DFT results

* AuInCr4S8(311) (F-43m, cubic), outermost layer half a layer of S, subsurface S, S and In, from the bulk band edges: r2SCAN surface ionization energy 5.40 eV
* InS(110) (I4/mmm, tetragonal), outermost layer InS, subsurface InS, from the bulk band edges: HSE06 surface ionization energy 4.89 eV
* LiLa2IrO6 (P21/c), (011) surface, ending in O over La, from the bulk band edges: HSE06 surface ionization energy 4.84 eV
* Ca4MgTe5(10-110) (R-3m, rhombohedral), outermost layer Ca4MgTe5, subsurface Ca4MgTe5, from the bulk band edges: r2SCAN+rVV10 surface ionization energy 4.72 eV
* NaInS2(01-12) (R-3m, rhombohedral), outermost layer S, subsurface NaIn, from the bulk band edges: HSE06 surface ionization energy 7.21 eV
* Y2ZnO4(311) (C2/m, monoclinic), outermost layer ZnO (out of Y2ZnO4), subsurface Y2O3 (out of Y2ZnO4) and Y2ZnO4, from the bulk band edges: HSE06 surface ionization energy 6.64 eV
* Ti2PoO6(310) (C2/c, monoclinic): r2SCAN surface ionization energy 6.93 eV
* CsHSe(010) (P2_1/m, monoclinic), film 11.1 angstroms in thickness: r2SCAN+SOC surface ionization energy 4.44 eV
* CsP7(110) (Pbcm, orthorhombic), outermost layer P, subsurface 3 P (out of 7 P), half a layer of P, 2 P, 2 P, half a layer of P, 4 P (out of 7 P) and 2 Cs, from the bulk band edges: HSE06 surface ionization energy 6.02 eV
* HfGeN2O(010) (Cc, monoclinic), film 6.2 angstroms in thickness: HSE06 (remark: doubtful: the cells may differ in a second way, such as a distortion that only some of them made, so their differences needn't come from the stated change) surface ionization energy 6.29 eV
* ilmenite-type NiMnO3(10-14) (R-3, rhombohedral), outermost layer O, subsurface 2 O, from the bulk band edges: r2SCAN+U surface ionization energy 7.33 eV
* ZnO(10-10), outermost layer ZnO, subsurface ZnO, from the bulk band edges: HSE06 surface ionization energy 7.02 eV [experiment: surface ionisation energy 7.82 eV ((10-10) face)]
* Tl2Si2O5(100) (Fm-3m, cubic): r2SCAN surface ionization energy 5.78 eV
* BaCa6O(PO4)4 (R-3m), (11-26) surface, ending in half a plane of O over Ca, O, half a plane of O and O, from the bulk band edges: r2SCAN surface ionization energy 6.21 eV
* CaNb2O6(10-1) (C2/m, monoclinic), outermost layer O, subsurface O and NbO, from the bulk band edges: r2SCAN surface ionization energy 7.57 eV
* Ca4LaAsSe4(310) (I4/m, tetragonal): r2SCAN+rVV10 surface ionization energy 3.83 eV